Simulation summary

[r²SCAN + spin-orbit coupling] AlGeP in P3m1, #156 (remark: The undoped crystal's own electrons and holes change the coefficient by 10 μV/K or more up to 10¹⁸ per cm³ at 900 K, and the second set's often at heavier doping and lower temperature too. Those values hang on the gap, and on giving electrons and holes the same relaxation time. r2SCAN usually makes a gap too narrow. HSE06 gives these bands a gap of 1.20 eV): intrinsic carrier density at 600 K = 8.1e+15 per cm³, intrinsic carrier density at 900 K = 3.2e+17 per cm³
[HSE06 + spin-orbit coupling] HfCuGe in I4/mmm, #139, conduction electrons: thermopower at 600 K for a doping level of 1e+18 cm⁻³ = -3 μV K⁻¹, thermopower at 600 K for a doping level of 1e+19 cm⁻³ = -3 μV K⁻¹, thermopower at 600 K for a doping level of 1e+20 cm⁻³ = -3 μV K⁻¹, thermopower at 600 K for a doping level of 1e+21 cm⁻³ = -1 μV K⁻¹
[r2SCAN] Zr6MnP2 in P-62m, #189: ρ × λ (worst axis) = 45.5 ×10⁻¹⁶ Ω m²
[HSE06] Tl3AsSe3 in R3m, #160: average volume per atom = 30.9 Å³/atom; vs lab value: volume 28.50 Å³/atom (diffraction)